Calculations on Ta3TiCa3N8 (space group R-3m) with r2SCAN yield an average QTAIM atomic volume of Ca of 11.6 Å³, an average QTAIM atomic volume of Ti of 7.4 Å³, an average QTAIM atomic volume of Ta of 10.1 Å³ and an average QTAIM atomic volume of N of 14.3 Å³. With r2SCAN+rVV10, we obtain for an InN (10-10) [P63mc]/PbZrO3 (011) [Pbam] stack, lattice match 3 an ideal work of separation of 1.80 J/m², a shortest interatomic distance across the interface of 2.09 Å and a potential step due to the interface dipole of -0.386 eV. In the lab, unstrained MnPt (P4/mmm) shows an ordered moment of 4.3 μB (powder, for Mn, 295 K, neutron diffraction). With rev-vdW-DF2, we obtain for CuAu-I-type MnPt (-1.6% uniaxial strain along [001]) (remark: doubtful: the run may have ended in a false, metastable or unconverged electronic or spin state) a DOS near E_F (about ±0.4 eV) of 0.558 states/eV per atom and a maximum local spin moment of 3.611 μ_B. With r2SCAN, we obtain for Cs2RbLaF6 (space group P21/c) a principal EFG component V_zz at the Cs site of -4.52 ×10²¹ V/m², a Cs quadrupolar asymmetry parameter η_Q of 0.41, a size of the Cs NMR quadrupolar coupling C_Q of 0.375 MHz, a highest Cs NQR frequency of 0.079 MHz, a principal EFG component V_zz at the Rb site of -1.35 ×10²¹ V/m² and a Rb quadrupolar asymmetry parameter η_Q of 0.56. With r2SCAN+rVV10, we obtain for Al2CdCl8 (space group Pc) a stiffness matrix element C46 of -0.2 GPa. Calculations on AuBiF8 (space group P21/m) with r2SCAN+rVV10 yield a principal EFG component V_zz at the Bi site of 27.8 ×10²¹ V/m², a Bi quadrupolar asymmetry parameter η_Q of 0.38, a size of the Bi NMR quadrupolar coupling C_Q of 283 MHz and a highest Bi NQR frequency of 46.6 MHz. With r2SCAN, we obtain for K3V5S10 (space group P1) a m_e* of 4.80 m₀. With PBEsol, we obtain for BiLuCl6 (space group C2) a bulk elastic modulus of 6 GPa. With DD-RSH-CAM, we obtain for substitutional Mg on the Ga site (Mg_Ga) in ordered Ga0.5Al0.5Sb (space group P-4m2) a transition level ε(−1/0) measured from the VBM of 0.02 eV and a transition level ε(−1/0) measured down from the CBM of 1.14 eV. Calculations on non-crystalline (In2O3)0.319(SnO2)0.333(ZnO)0.278(Ga2O3)0.069 with r2SCAN+rVV10 (remark: a learned potential made the glass) yield a mean Born charge of Ga of 2.96 e, a mean Born charge of In of 3.26 e, a mean Born charge of O of -2.10 e, a mean Born charge of Sn of 4.00 e and a mean Born charge of Zn of 2.12 e. Calculations on a Ta3AlC2 (0001) [P63/mmc]/RuGa2 (001) [Fddd] stack with r2SCAN+rVV10 yield a shortest interatomic distance across the interface of 2.57 Å and a potential step due to the interface dipole of 0.75 eV. With HSE06+D3(BJ), we obtain for Nb2BiTe3 (space group P-3m1) a theoretical E_g of 0.00 eV. With r2SCAN, from the optical spectrum, we obtain for Rh2SnSi (space group Pmmn) an intraband plasma energy ħω_p of 5.49 eV. Calculations on GdYbLi2F8 (space group I-4) with r2SCAN0 (remark: 4f levels left out) yield a theoretical E_g of 11.37 eV. With r2SCAN+rVV10, we obtain for C16H12BrNO2 (space group P-1) a hole effective mass m_h* at 13° from [010] of 7.4 m₀ and a m* of holes at 13° from the normal to (001) of 28 m₀. Calculations on La4Al3Si (space group Pmm2) with r2SCAN yield a n(La 5d) per atom summed over filled states of 2.1, a centre of gravity of the occupied La 5d states with respect to the Fermi energy of -1.35 eV, a n(La 4f) per atom summed over filled states of 0.1, a centre of gravity of the occupied La 4f states with respect to the Fermi energy of -1.06 eV, a n(Al 3p) per atom summed over filled states of 2.2 and a centre of gravity of the occupied Al 3p states with respect to the Fermi energy of -1.54 eV.